{"formula": "Hg2CuBS4", "sg": "I-4, No. 82", "xc": "r2SCAN meta-GGA", "shear modulus G [GPa]": 29.7, "E [GPa]": 79.4, "Poisson's ratio": 0.34, "ρ [g/cm³]": 6.52, "K [GPa]": 80.5, "universal elastic anisotropy index": 0.67}
{"formula": "wolframite-type MgWO4", "sg": "P2/c", "xc": "r2SCAN meta-GGA", "shear modulus G [GPa]": 67.1, "E [GPa]": 175, "Poisson's ratio": 0.30, "ρ [g/cm³]": 6.89, "K [GPa]": 148, "universal elastic anisotropy index": 1.1, "experiment": "density 6.89 g/cm³, bulk modulus 160 GPa (wolframite, powder, high-pressure x-ray diffraction)"}
{"formula": "Al2SiTe", "sg": "I-42d, No. 122", "xc": "r²SCAN+rVV10", "shear modulus G [GPa]": 33, "E [GPa]": 83}
{"formula": "Mn2CrS6", "sg": "C2/m", "xc": "r²SCAN+rVV10", "shear modulus G [GPa]": 18.0, "E [GPa]": 47.3, "Poisson's ratio": 0.31, "ρ [g/cm³]": 3.58, "K [GPa]": 35.5, "universal elastic anisotropy index": 6.0}
{"formula": "FeRb2F4", "sg": "I4/mmm, No. 139", "xc": "r²SCAN+U", "shear modulus G [GPa]": 18.1, "E [GPa]": 47.7, "Poisson's ratio": 0.32, "ρ [g/cm³]": 4.13, "K [GPa]": 43.1, "universal elastic anisotropy index": 1.0}
{"formula": "AlMgH5", "sg": "C2221, No. 20", "xc": "r²SCAN+rVV10", "shear modulus G [GPa]": 38, "E [GPa]": 92}
{"formula": "Co3Fe5", "sg": "P4/mmm, No. 123", "xc": "r2SCAN meta-GGA", "shear modulus G [GPa]": 113, "E [GPa]": 286, "Poisson's ratio": 0.26, "ρ [g/cm³]": 8.29, "K [GPa]": 201, "universal elastic anisotropy index": 0.36}
{"formula": "La3GaSb", "sg": "P21/m", "xc": "r²SCAN+rVV10", "shear modulus G [GPa]": 29.8, "E [GPa]": 74.3, "Poisson's ratio": 0.25, "ρ [g/cm³]": 6.33, "K [GPa]": 48.1, "universal elastic anisotropy index": 0.39}